Formula	Space group	lab value	Theory	Bulk modulus B0 [GPa]
Ti3Ni4Al	P4/mmm, no. 123	-	DFT-PBE	159
rock-salt SnTe	-	bulk modulus 43.5 GPa (cubic, 300 K)	DFT-PBEsol	48
Mg5Cd	P-62m, no. 189	-	RPBE	38
Cs3CdBr5	I4/mcm, no. 140	-	r²SCAN+rVV10	14
GaF3	R-3c	bulk modulus 28 GPa (powder, angle-dispersive X-ray diffraction up to 10 GPa)	r²SCAN+U	43
omega-phase Ti	-	bulk modulus 107 GPa (equation of state from high pressure-temperature diffraction)	PET-OMAD-S (machine-learned potential)	102
fcc Ag	-	bulk modulus 103.6 GPa (fcc, 298 K)	EAM (force field)	104
K4Zn3Sb3	R3m, no. 160	-	r²SCAN+rVV10	22